First-principles data

crystal & symmetry & system & functional & remark & result & experiment \\
\hline
RbK2GdV2O8 & P-3m1 & - & r²SCAN & - & average atomic basin volume of rubidium from Bader analysis 26.6 Å3; average atomic basin volume of potassium from Bader analysis 19.3 Å3; average atomic basin volume of gadolinium from Bader analysis 14.5 Å3; average atomic basin volume of vanadium from Bader analysis 7.6 Å3; average atomic basin volume of oxygen from Bader analysis 17.8 Å3 & - \\
Ta$_4$V$_2$Au$_3$C$_3$ & C2/c, #15 & - & r²SCAN & - & density of states at the Fermi energy including spin-orbit interaction 0.60 per eV per atom & - \\
LaYIr$_2$Al & Imm2, #44 & - & r²SCAN & - & density of states at the Fermi energy including spin-orbit interaction 0.45 per eV per atom; atomization energy per atom with SOC 5.76 eV atom⁻¹ & - \\
In$_2$SnSe$_5$ & P1, #1 & - & PET-MAD-S 1.6 (machine-learned potential) & - & lowest zone-centre optic mode frequency (negative when imaginary) 33.01 cm^-1 & - \\
Cd$_2$Mg$_2$STe$_3$ & P3m1, #156 & - & HSE06 & - & calculated electronic band gap 1.93 eV & - \\
Sc$_2$Al$_3$BN$_6$ & R3, #146 & (0001)-plane biaxial strain: +1% & LC-ωPBE & - & calculated electronic band gap 9.67 eV & - \\
TmFe3Si2 & P6/mmm & (11-20) surface & r²SCAN & - & electron work function 3.91 eV & - \\
LuAgSSe & R$\bar{3}$m, #166 & - & MACE-MPA-0 (machine-learned potential) & - & formation energy from the elements -1.21 eV atom⁻¹ & - \\
BaSrAg$_2$Te$_2$F$_2$ & P4mm, #99 & point defect V$_\text{Ba}$, in the growth regime where the defect forms most readily & r²SCAN with HSE06 band edges & further charges may be stable & E$_{form}$ (E$_F$ at midgap) -0.15 eV & - \\
layered perovskite LiLaTiO$_4$ & - & - & HSE06 & - & volume 12.2 Å³ per atom & volume 12.28 Å³/atom (diffraction) \\
D022 TaAl3 & I4/mmm & - & r²SCAN & - & formation energy from the elements -0.37 eV atom⁻¹ & formation enthalpy -26.1 kcal/mol, or -0.283 eV/atom (298 K) \\
Ba$_3$Cu$_2$Sc$_2$O$_5$S$_2$ & I4/mmm, #139 & electron transport & r²SCAN+SOC & - & Seebeck coefficient S at T = 900 K and doping concentration 1e+18 cm⁻³ -548 uV/K; Seebeck coefficient S at T = 900 K and doping concentration 1e+19 cm⁻³ -351 uV/K; Seebeck coefficient S at T = 900 K and doping concentration 1e+20 cm⁻³ -163 uV/K & - \\
C$_5$H$_4$N$_2$O$_3$Se$_2$ & P$\bar{1}$, #2 & - & rVV10 & - & calculated electronic band gap 1.96 eV & - \\
Np$_3$PuO$_8$ & Pm$\bar{3}$m, #221 & - & r²SCAN & - & μ_Pu 3.68 μB & - \\
LaNiIn$_2$ & Cmcm, #63 & - & r²SCAN & - & La 5d orbital occupancy per atom 2.2; centroid of the occupied La 5d PDOS (E$_F$ = 0) -2.13 eV; La 4f orbital occupancy per atom 0.2; centroid of the occupied La 4f PDOS (E$_F$ = 0) -1.43 eV; Ni 3d orbital occupancy per atom 8.9; centroid of the occupied Ni 3d PDOS (E$_F$ = 0) -1.65 eV & - \\
CaIrAl$_2$ & Cmcm, #63 & - & r²SCAN & - & ε′(633 nm) -9.1; imaginary part of the dielectric function at 633 nm 9.9 & - \\
Pt$_2$IrO$_6$ & C2/m, #12 & - & r²SCAN & - & mean-field critical temperature 249 K; Curie–Weiss temperature -196 K; magnon bandwidth 237 meV; largest spin-wave velocity 110 km s⁻¹; minimum spin-wave velocity 0.34 km s⁻¹ & - \\
(100) Ba$_4$LaO$_5$ surface & I4, #79 & t$_{film}$ = 8.5 Å & HSEsol & - & calculated electronic band gap 0.00 eV & - \\
Hf$_2$N$_2$S & Immm, #71 & point defect C$_\text{N}$, in the growth regime where the defect forms most readily & r²SCAN with HSE06 band edges & - & E$_{form}$ (E$_F$ at midgap) 1.42 eV & - \\
CrSnRuO6 & P42nm & at 600 K & r²SCAN+U & - & frequency at 50% cumulative lattice thermal conductivity for 100 nm grains 104 cm^-1; frequency at 90% cumulative lattice thermal conductivity for 100 nm grains 255 cm^-1 & - \\
K4Er3ScO8 & R-3m & Zr on Sc's site, in the growth that favours it most & r²SCAN with HSE06 band edges & further charges may be stable & E$_{form}$ (E$_F$ at midgap) -1.23 eV & - \\
YMn2H & C2/m & double counting: fixed, bands: r2scan, kelvin: 600, wavelength: 5000 & r²SCAN+DMFT at 600 K with a fixed double counting, paramagnetic, from the conductivity under 0.5 eV & - & effective plasma frequency ω$_p$ from the DMFT optical spectral weight below 0.5 eV 3.54 eV & - \\
Pt5Cu & Cmmm & - & r²SCAN & - & lowest zone-centre optic mode frequency (negative when imaginary) 93.07 cm^-1 & - \\
Cs$_4$RbAu$_2$H & C2/m, #12 & - & r²SCAN & - & density of states at the Fermi energy including spin-orbit interaction 0.57 per eV per atom & - \\
TiTaMoCo & F$\bar{4}$3m, #216 & - & r²SCAN & - & interband contribution to ε$_2$ at 3 eV 26; interband contribution to ε$_2$ at 5 eV 15 & - \\
ThZnAsN & R$\bar{3}$m, #166 & - & r²SCAN+SOC & - & valence-band spin splitting 0.00 meV; valence-band spin-splitting coefficient α 0.00 eV Å; CB spin splitting 0.00 meV; conduction-band spin-splitting coefficient α 0.00 eV Å & - \\
LaBiIn$_2$Te$_4$ & P2/m, #10 & - & HSE06 & - & calculated electronic band gap 0.00 eV & - \\
HfPdGe & Pnma, #62 & - & HSE06 & - & calculated electronic band gap 0.00 eV & - \\
InVO$_4$ & Pnc2, #30 & - & r²SCAN & - & c-axis electron effective mass 2.5 m_e; electron effective mass along [010] 2.7 m_e; m$_e$* along a 4.4 m_e & - \\
amorphous Al46Ti24Mg15Si15 oxide & - & - & r²SCAN+rVV10 & a learned potential made the glass & dens. 3.221 g/cm³; E 125.514 GPa; average cation coordination 4.706; average bond distance 1.857 angstrom; ΔE$_{form}$ -3.161 eV atom⁻¹ & - \\
Co4MnSe8 & F-43m & - & r²SCAN & - & magnetic moment per atom 0.23 Bohr magnetons per atom & - \\
TaNb$_3$Mo$_3$Al & R3, #146 & (11$\bar{2}$0)-plane biaxial strain: -1.5% & MACE-MPA-0 (machine-learned potential) & - & volume 16.8 Å³ per atom & - \\